First-principles data

[r2SCAN] Pt4Sr3Ge4 (Immm): Re ε_r at 633 nm wavelength = -6.7, ε″(633 nm) = 10
[r2SCAN with HSE06 band edges] lapieite (CuNiSbS3), antimony-site europium: ε(0/1-) − E_v = 0.81 eV, E_c − ε(0/1-) = 0.61 eV
[r2SCAN+rVV10 with HSE06 band edges] WSi2N4 monolayer in contact with IrTe2 (remark: this method failed a lab check: a barrier's change between two contacts, against spectra): E_c − E_F at the interface = 1.98 eV, E_F − E_v at the interface = 0.719 eV
[r2SCAN] Na4P3 (Cmcm), at 300 K (remark: metallic, and in good metals electrons carry most of the heat; the lattice part leaves out scattering by electrons, so may be too high): κ_L along a = 1.8 W/m·K, b-direction phonon thermal conductivity k_ph = 1.2 W/m·K, lattice thermal conductivity along the c axis = 1.2 W/m·K
[r2SCAN with HSE06's shift] a-Si22.3Al10.4Zr7.2O31.3N28.9 (remark: a learned potential made the glass): theoretical Tauc gap = 3.775 eV, n at 633 nm = 1.957
[r2SCAN+rVV10] film of tetragonal BiOCl(001) on orthorhombic V2MoO8(100): work of separation = 0.352 J/m2, shortest nearest-neighbor distance across the interface = 2.70 Å, dipole potential step across the interface = -1.10 eV
[r2SCAN] GaRh2Fe4Si (P-4m2): ρ_calc = 8.84 g/cc
[r2SCAN+rVV10] C30H32N2O2S2Si2 (P-1): EFG V_zz (O) = 17.2 ×10²¹ V/m², η of the EFG at O = 0.65, magnitude of C_Q(O) = 10.7 MHz, maximum oxygen nuclear quadrupole resonance (NQR) frequency = 2.99 MHz, EFG V_zz (S) = 16.3 ×10²¹ V/m², η of the EFG at S = 0.59
[PBEsol] CdO (I4/m) (remark: without LO-TO splitting): maximum zone-center phonon frequency (no LO-TO splitting) = 540 cm^-1 [experimental value: CdO (rocksalt, Fm-3m): highest zone-centre phonon 262 cm⁻¹ (infrared measurements)]
[r2SCAN+D3(BJ)-ATM] Sc3SnO (Pm-3m): D(E) averaged from about 0.4 eV below to about 0.4 eV above E_F = 0.917 states/eV per atom
[r2SCAN+rVV10] NbSe5 (Cmcm): unscreened Drude ħω_p = 3.36 eV, minimum principal-axis bare plasma energy ħω_p,min = 0.80 eV, lowest bulk plasmon energy = 7.59 eV, percentage of solar radiation absorbed by an opaque slab = 57 %, spectral extent of optical hyperbolicity = 0.06 eV
[r2SCAN] Ba2RuO2Se2 (C2/m): vibrational contribution to the free energy at 50 K = 37 meV atom⁻¹, vibrational contribution to the free energy at 100 K = 32 meV atom⁻¹, vibrational contribution to the free energy at 200 K = 13 meV atom⁻¹, vibrational contribution to the free energy at 298 K = -16 meV atom⁻¹, vibrational contribution to the free energy at 600 K = -148 meV atom⁻¹, vibrational contribution to the free energy at 1000 K = -381 meV atom⁻¹
[r2SCAN] Rh2ScP2 (I4/mmm): EFG V_zz (P) = 2.14 ×10²¹ V/m², η of the EFG at P = 0.00
[r2SCAN+rVV10] Bi2Tl3Cl6F3 (P321): EFG V_zz (Bi) = -11.6 ×10²¹ V/m², η of the EFG at Bi = 0.00, magnitude of C_Q(Bi) = 119 MHz, maximum bismuth nuclear quadrupole resonance (NQR) frequency = 19.8 MHz, EFG V_zz (Cl) = 8.52 ×10²¹ V/m², η of the EFG at Cl = 0.31
[r2SCAN + spin-orbit coupling] Cu2ZnSiSe4 (I-42m) (remark: The undoped crystal's own electrons and holes change the coefficient by 10 μV/K or more up to 10¹⁸ per cm³ at 900 K, and the second set's often at heavier doping and lower temperature too. Those values hang on the gap, and on giving electrons and holes the same relaxation time. r2SCAN usually makes a gap too narrow. HSE06 gives these bands a gap of 1.50 eV): intrinsic thermopower at 600 K with a scattering rate proportional to the density of states = -635 μV K⁻¹, intrinsic thermopower at 900 K with a scattering rate proportional to the density of states = -410 μV K⁻¹
[r2SCAN] ZrLa2CaO6 (R3), at 300 K: κ_L along a = 4.9 W/m·K, b-direction phonon thermal conductivity k_ph = 4.9 W/m·K, lattice thermal conductivity along the c axis = 4.3 W/m·K